First-principles data

| Compound | Space group | Case | Functional | Remark | Result | experiment |
|---|---|---|---|---|---|---|
| MgCaB₄ | No. 191 | - | r²SCAN | - | density ρ 2.76 g cm⁻³; energy relative to the most stable decomposition products 210 meV/atom; cohesive energy 4.94 eV/atom; N(EF) 0.28 per eV per atom | - |
| NbLaO₄ | No. 13 | - | r²SCAN | - | electric field gradient Vzz at La -5.51 ×10²¹ V/m²; (Vxx − Vyy)/Vzz at the La site 0.24; La NQCC (absolute value) 27.4 MHz; highest ν_NQR(La) 5.84 MHz; electric field gradient Vzz at Nb -11.0 ×10²¹ V/m²; (Vxx − Vyy)/Vzz at the Nb site 0.15 | NbLaO4 (C2/c): field gradient asymmetry = 0.44 (for La, by nuclear magnetic resonance, on a powder), quadrupole coupling = 36 MHz (for La, for ¹³⁹La, by nuclear magnetic resonance, on a powder) |
| cubic BaZrO₃ (110) deposited on hexagonal CaTa₄O₁₁ (101̄2) | - | - | r²SCAN+rVV10 | - | separation work 1.83 J m-2; shortest interfacial contact distance 1.89 angstrom; potential step due to the interface dipole -0.847 eV | - |
| UPdSe₃ | No. 62 | - | r²SCAN | - | K0 69 GPa | - |
| film of a-Y₀.₈Ti₀.₂O₁.₁₆N₀.₂₉ on GaN | - | - | r²SCAN with hybrid band edges | a learned potential made the glass; this method failed a lab check: barrier for electrons | ΔEc (Y₀.₈Ti₀.₂O₁.₁₆N₀.₂₉ relative to GaN) 1.43 eV | - |
| Ga₂Ni₃Tb | No. 191 | - | r²SCAN | - | N(EF) 0.47 per eV per atom | - |
| ZnGeF6 | R-3 | - | r²SCAN | - | phonon free energy at 50 K 58 meV/atom; phonon free energy at 100 K 56 meV/atom; phonon free energy at 200 K 46 meV/atom; phonon free energy at 298 K 27 meV/atom; phonon free energy at 600 K -68 meV/atom; phonon free energy at 1000 K -250 meV/atom | - |
| amorphous Si38H29C21N12 at 2.510 g/cm³ | - | - | r²SCAN+rVV10 | a learned potential made the glass | ε∞ 5.64; zero-frequency dielectric constant 9.09 | - |
| InNi₃GeSi | No. 187 | - | r²SCAN | - | shear modulus 74 GPa; Young's modulus 190 GPa | - |
| AlCuCaSr | No. 160 | - | r²SCAN+rVV10 | - | volume 31.1 Å3/atom | - |
| Ba4LaTiNb3O15 | P3m1 | - | r²SCAN | - | electric field gradient Vzz at La -9.83 ×10²¹ V/m²; (Vxx − Vyy)/Vzz at the La site 0.00; La NQCC (absolute value) 49.0 MHz; highest ν_NQR(La) 10.5 MHz; electric field gradient Vzz at Ti 1.84 ×10²¹ V/m²; (Vxx − Vyy)/Vzz at the Ti site 0.00 | - |
| brownmillerite Al₂Ca₂O₅ | - | at 8 GPa | PBEsol0 | - | computed energy gap 6.16 eV | - |
| Hf5CrCo4 | P4/mmm | - | PBEsol+DMFT | - | max. long-lived d moment (PM state) 1.664 μ_B; largest instantaneous d-shell moment m_inst 2.535 μ_B; quasiparticle mass renormalisation 2.066 | - |
| AlAs | - | - | WC | - | computed energy gap 1.33 eV | band gap = 2.16 eV (approximate) |
| CuZrSiAs | No. 129 | - | r²SCAN | - | As NQCC (absolute value) 77.7 MHz; highest ν_NQR(As) 38.9 MHz | - |
| calcite-type FeBO₃ | No. 167 | - | PBE | in its own antiferromagnetic order | net magnetization 0.00 μB/atom | - |
| CuCoO3 | P-1 | - | r²SCAN+U+rVV10 | - | volume 9.3 Å3/atom | - |
| Ag2CdSnSe2S2 | C2 | - | r²SCAN+rVV10 | - | convex hull distance ΔE_hull 20 meV/atom; cohesive energy 3.24 eV/atom; density ρ 5.40 g cm⁻³; formation energy E_f calculated with spin–orbit coupling (SOC) -0.404 eV/atom | - |
| normal spinel SnMg₂O₄ | - | - | r²SCAN | - | average longitudinal optical (LO) phonon energy 74 meV | - |
| A15 W | - | +1% uniaxial strain along [110], other dimensions held | GFN1-xTB (tight binding) | - | frequency of the lowest Γ-point optical mode (negative values denote imaginary frequencies) 39.91 cm^-1 | - |
| In₂CaAs₂ | No. 166 | at 600 K | r²SCAN+rVV10 | - | lattice thermal conductivity along the a axis within a single 100 nm grain 2.1 W/m·K; lattice thermal conductivity along the b axis within a single 100 nm grain 2.1 W/m·K; lattice thermal conductivity κL of an individual 100 nm crystallite along the c axis 1.8 W/m·K | - |
| AlBa₃O₄ | No. 62 | - | r²SCAN | without LO-TO splitting | highest phonon wavenumber at q = 0 (without LO–TO splitting) 749 cm^-1 | - |
| KIBr | No. 12 | - | r²SCAN+rVV10 | - | hole effective mass along b 0.73 m0; hole band mass in a direction inclined at 13° to [100] 17 m0 | - |
| PbRb₂Si₃O₉ | No. 176 | - | r²SCAN | - | electric field gradient Vzz at Rb 7.20 ×10²¹ V/m²; (Vxx − Vyy)/Vzz at the Rb site 0.00; Rb NQCC (absolute value) 23.2 MHz; highest ν_NQR(Rb) 11.6 MHz; electric field gradient Vzz at Pb -2.67 ×10²¹ V/m²; (Vxx − Vyy)/Vzz at the Pb site 0.00 | - |